Calculated properties

* BaPd2Si2 (C2/m): DFT-r2SCAN reflectivity for light of wavelength 450 nm 40 %, reflectivity for light of wavelength 550 nm 45 %, reflectivity for light of wavelength 633 nm 49 %, reflectivity for light of wavelength 650 nm 49 %
* tetragonal BaWO4, biaxial ε∥ = +2%, (001) plane: DFT-PBEsol min. optical phonon freq. at Γ (imag. as negative) 63.47 cm⁻¹, direction-averaged optical dielectric constant 3.511, direction-averaged n(0) 1.874, birefringence n∥ − n⊥ relative to the optic axis 0.002; vs measured: unstrained BaWO4 (I41/a): refractive index = 1.84